Simulation summary

According to PBEsol, monoclinic GeSbTe3 (space group C2/m, No. 12) has an average volume per atom of 28.9 Å3/atom. At the r2SCAN level, monoclinic Cs7Au4F (space group C2/m, No. 12) shows an average volume per atom of 46.4 Å3/atom. When BaSi2O5 (Pnma) is measured, the volume is 15.05 Å³/atom (diffraction). At the r2SCAN level, BaSi2O5 (space group Pnma) shows an average volume per atom of 15.1 Å3/atom. At the r2SCAN level, orthorhombic ScGa2N3 (space group Cmc2_1, No. 36) shows an average volume per atom of 12.3 Å3/atom. At the r2SCAN+U level, triclinic CsFePO4·6H2O (space group P1, No. 1) shows an average volume per atom of 10.1 Å3/atom. According to HSE06, SnGe (space group F-43m) (+3% biaxial strain in the (001) plane) has an average volume per atom of 29.8 Å3/atom. At the BEEF-vdW level, rhombohedral Ge4SnSTe4 (space group R-3m, No. 166) (at a pressure of 0.5 GPa) shows an average volume per atom of 27.4 Å3/atom. At the r2SCAN level, orthorhombic Ni4AuZn3 (space group Pmma, No. 51) shows an average volume per atom of 12.2 Å3/atom. At the PBEsol level, orthorhombic Sc3Ni (space group Immm, No. 71) shows an average volume per atom of 19.3 Å3/atom. According to r2SCAN, rhombohedral CsNa(BF4)2 (space group R-3, No. 148) has an average volume per atom of 15.2 Å3/atom. According to HSE06, Sr4Au4As3P (space group Imm2) has an average volume per atom of 26.2 Å3/atom. At the PBEsol level, Ti2FeCo (space group P4/mmm) shows an average volume per atom of 12.5 Å3/atom.